DFT results

Q: What does PET-OMat-S (machine-learned potential) give for TiNbC (space group P3m1)?
A: The cell volume per atom is 13.8 Å^3/atom.

Task: estimate the MACE-MPA-0 (machine-learned potential) result for tetragonal Nb$_2$Ta (space group I4/mmm) (remark: without LO-TO splitting).
Answer: highest optical phonon frequency at Γ 180 cm-1

Task: estimate the r2SCAN result for orthorhombic Co$_3$GeMn$_2$ (space group Immm).
Answer: calculated density 8.66 g/cm^3, cohesive energy E$_c$ 4.31 eV atom⁻¹ and DOS at E$_F$ 0.37 per eV per atom

Task: estimate the r2SCAN result for monoclinic Er$_2$Ga$_3$Ni (space group Cm).
Answer: formation enthalpy -0.71 eV atom⁻¹

Task: estimate the r2SCAN+rVV10 result for rhombohedral K$_2$Li$_2$P$_4$Th$_3$ (space group R$\bar{3}$m).
Answer: frequency of the highest optical mode at q = 0 neglecting LO–TO splitting 445 cm-1, lowest optical phonon frequency 44 cm-1 and K vibrational wavenumber (in phase with its own images) 77 cm-1

Q: What does PBE give for orthorhombic PReZr (space group Pnma)?
A: The cell volume per atom is 15.8 Å^3/atom.

Q: What does r2SCAN+rVV10 give for PtGeTe2Br2 (space group P3m1)?
A: The cell volume per atom is 28.6 Å^3/atom.

Task: estimate the diffusion Monte Carlo on cohesion (with LDA's fixed nodes) result for tetragonal Br$_3$Cs (space group I4/mcm).
Answer: DMC cohesive energy 2.24 eV atom⁻¹

As measured, HgS (F-43m) has a linear thermal expansion coefficient of 7.7 10⁻⁶/K (zincblende, 300 K).
Task: estimate the PBEsol result for beta-HgS (space group F$\bar{4}$3m) (remark: doubtful).
Answer: α$_V$/3 (300 K) 2.837 ppm/°C and heat-capacity-weighted average of the mode Grüneisen parameters at room temperature 0.336

Q: What does HSEsol give for orthorhombic C$_2$N$_2$Pd (space group Cmmm)?
A: The calculated lowest direct bandgap is 5.07 eV, the calculated density is 2.60 g/cm^3 and the formation energy with respect to competing phases is 361 meV per atom.

In experiments on CTa2 (P-3m1), the volume is 13.77 Å³/atom (293 K, diffraction).
Q: What does PBEsol give for alpha-CTa$_2$ (space group P$\bar{3}$m1)?
A: The cell volume per atom is 13.6 Å^3/atom.

In experiments on Si0.5Ge0.5 (alloy, amorphous), the optical gap is 1.45 eV (film, hydrogenated a-Si,Ge:H, about 50 at.% Ge, glow discharge, Tauc plot).
Task: estimate the HSE06@PBE result for 2H-Si$_{0.5}$Ge$_{0.5}$ (-2.4% (0001) biaxial strain, out-of-plane dimension fixed).
Answer: calculated band gap 0.88 eV

Q: What does r2SCAN+rVV10 give for tetragonal BaBi$_2$Cd (space group I4/mmm)?
A: The magnetic moment is 0.00 μB/atom.

Q: What does r2SCAN+rVV10 give for tetragonal As$_2$CsIn$_2$ (space group I4/mmm)?
A: The maximum plasma frequency over all directions is 4.54 eV and the ħω_p,max − ħω_p,min is 3.79 eV.

Task: estimate the PBEsol result for tetragonal STi (space group P4/nmm).
Answer: θ$_D$^el 461.1 K

Task: estimate the r2SCAN+rVV10 result for Na3NbSe4 (space group I-43m).
Answer: calculated density 3.93 g/cm^3 and cohesive energy E$_c$ 3.76 eV atom⁻¹